Computed values

formula; space group; case; functional; remark; result; lab value
Ta3NbC4; P4/mmm, no. 123; -; GGA-PBE; -; "lattice constant a 3.164 Å; lattice constant c 8.963 Å; density 12.65 g/cm³; mean distance to the nearest neighbour 2.232 Å"; -
half-Heusler TaFeSb; F-43m, no. 216; temperature: 300; r²SCAN; -; "lattice thermal conductivity in its best direction at 300 K by the Boltzmann equation in r2SCAN 30.74 W/(m K); lattice thermal conductivity in its worst direction at 300 K by the Boltzmann equation in r2SCAN 30.74 W/(m K); ratio of the best direction's lattice thermal conductivity to the worst's at 300 K by the Boltzmann equation in r2SCAN 1.00; mean lattice thermal conductivity with one isotope of each element at 300 K by the Boltzmann equation in r2SCAN 31.01 W/(m K); mean width of the phonons, as a share of their frequency, at 300 K by the Boltzmann equation in r2SCAN 0.4 %; share of the lattice thermal conductivity that is tunnelling between modes at 300 K by the Boltzmann equation in r2SCAN 0.0 %"; -
inverse Heusler Mn2NiSn; -; -; r2SCAN+rVV10; -; magnetic moment 0.08 μB per atom; Mn2NiSn (alloy, Fm-3m): saturation moment per atom 0.7 μB (3 K, SQUID M(H) extrapolated from 7 T to zero field)
Be2C; Fm-3m; +0.8% biaxial strain in the (001) plane; PET-OMAD-S (machine-learned potential); -; "energy relative to the unstrained cell 1.492 meV/atom; mean in-plane stress, positive in tension 4.376 GPa"; -
Lu6AuCd; Pm-3; -; GGA-PBE; -; volume 25.9 Å³ per atom; -
2H-MoSeS; P63mc; -; r2SCAN+D4; -; "holes' least distance to the next band, among the states near their edge 0.32 eV; hole mass in the lightest direction 0.77 mₑ; hole mass in the heaviest direction 1.07 mₑ; holes' distance to the next band at their edge 0.78 eV; mean hole mass within the layers 0.77 mₑ"; -
ScMoB3; Cmcm, no. 63; -; r²SCAN; -; "density 5.79 g/cm³; energy above competing phases 40 meV/atom; cohesive energy 6.40 eV/atom; states at Fermi level 0.18 per eV per atom"; -
PbGeS3; -; sheet; GGA-PBEsol; -; "computed widest gap near the Fermi level 2.186 eV; computed gap between filled and empty levels 2.186 eV"; -
BaGdPt2; Pmmn; -; r²SCAN; the magnetic order is undecided; "magnetisation 0.80 T; size of the spin polarisation at Fermi level 4 %; lead of parallel spins over the best other order 1 meV per magnetic atom"; -
LiCd2AsI2; I-4m2, no. 119; -; r2SCAN+rVV10, with polar phonons by Feynman's polaron; -; mass of the electrons' large polaron 0.200 mₑ; -
Ta3ReS6; P6_322, no. 182; -; r²SCAN; -; magnetic moment 0.00 μB per atom; -
delafossite copper gallium oxide; -; -; r²SCAN; -; "density 6.30 g/cm³; energy above competing phases -16 meV/atom; cohesive energy 4.61 eV/atom"; density 6.034 g/cm³ (X-ray)
O3-lithium cobalt oxide; -; -1.2% (0001) biaxial strain; GGA-PBEsol; -; "lowest optical phonon at the zone centre (negative if imaginary) 257.3 cm⁻¹; mean lattice thermal conductivity at 300 K 33.43 W/(m K); lattice thermal conductivity across the c axis at 300 K 45.59 W/(m K); lattice thermal conductivity along the c axis at 300 K 9.114 W/(m K); mean lattice thermal conductivity at 300 K with a single isotope of each element 34.10 W/(m K)"; unstrained LiCoO2 (R-3m): thermal conductivity 4 W/(m K) (polycrystal, 280 K, steady-state)
Rh2TaGa; Fm-3m; -; r²SCAN; -; formation energy -0.59 eV per atom; -
AcSn2Br7; P2_1, no. 4; gap: HSE06; the Bethe-Salpeter equation (on r2SCAN's bands); -; "binding energy of the lowest singlet exciton by the Bethe-Salpeter equation 0.508 eV; height of the first bright exciton above the lowest singlet 0.000 meV; separation of the lowest singlet from the first that isn't dark 0.000 meV; total oscillator strength of the first bright exciton 0.35 per nm³; best-polarised oscillator strength of the first bright exciton 1.0 per nm³; height of the lowest singlet exciton above the lowest triplet 378.4 meV"; -
Ti2HgB2F2; P-3m1, no. 164; -; r2SCAN+rVV10; -; "density 6.73 g/cm³; cohesive energy 5.36 eV/atom; states at Fermi level 0.29 per eV per atom"; -